Computed values

[HSE06 hybrid DFT] BaNb2O6 (space group Pmma): calculated Eg (direct) = 3.89 eV, calculated band gap with SOC = 3.27 eV [observed: BaNb2O6 (C2221): band gap = 3.84 eV (powder, diffuse reflectance)]